{"compound": "LaSe2", "space_group": "P21/c", "system": "O on Se's site, site 4e at 0.13 0.74 0.13, in the growth that favours it most", "method": "r²SCAN+rVV10 with HSE06 band edges", "formation energy (E_F = E_g/2) [eV]": 1.68}
{"compound": "InKSe2", "space_group": "Fdd2", "method": "HSE06", "computed VBM–CBM gap [eV]": 2.41, "experiment": "InKSe2 (C2/c): band gap 2.71 eV (film, UV/visible spectroscopy)"}
{"compound": "RbCaNpCl6", "space_group": "P-31c", "method": "r²SCAN+rVV10", "energy above the convex hull [meV/atom]": 65, "cohesive energy E_c [eV per atom]": 4.29, "crystallographic density D_x [g/cc]": 3.19, "formation enthalpy with spin-orbit coupling [eV per atom]": -2.503}
{"compound": "Br6InTl2Tm", "space_group": "R3", "method": "r²SCAN+rVV10 shifted to the HSE06 gap", "ordinary refractive index at 589 nm": 2.18, "refractive index at 589 nm for light polarized along c": 2.12}
{"compound": "NaSb2Te6Tl3", "space_group": "C2/m", "method": "r²SCAN+rVV10", "E_form [eV per atom]": -0.32}
{"compound": "glassy 52.4HfO2·19Al2O3·28.6SiO2", "method": "r2SCAN", "remark": "a learned potential made the glass", "ε_s": 10.823}
{"compound": "Pb0.25Rh0.75O2", "space_group": "P4_2/mnm", "system": "random alloy", "method": "r2SCAN", "mean nearest-neighbor Pb–O bond distance [angstrom]": 2.14, "mean nearest-neighbor Rh–O bond distance [angstrom]": 1.98}
{"compound": "NdZnAsO", "space_group": "P4/nmm", "method": "r2SCAN", "average volume per atom [A^3/atom]": 18.4}
{"compound": "Ba2SnTe3", "space_group": "C2/c", "system": "electrons", "method": "HSE06+SOC", "maximum PF/τ at 300 K [×10¹⁰ W/(m K² s)]": 18, "maximum PF/τ at 600 K [×10¹⁰ W/(m K² s)]": 52, "maximum PF/τ at 900 K [×10¹⁰ W/(m K² s)]": 82}
{"compound": "R32 Ni3S2(10-11) on Fdd2 Sr3P4(100), fit 3", "method": "r²SCAN+rVV10", "shortest interatomic distance across the interface [angstrom]": 2.16, "interfacial dipole energy [eV]": 0.986}
{"compound": "CrLiP2S7", "space_group": "C2", "method": "r²SCAN+rVV10", "average volume per atom [A^3/atom]": 25.2}
{"compound": "CoFe2Hf3", "space_group": "P4/mmm", "method": "r2SCAN", "DOS at E_F [per eV per atom]": 0.44}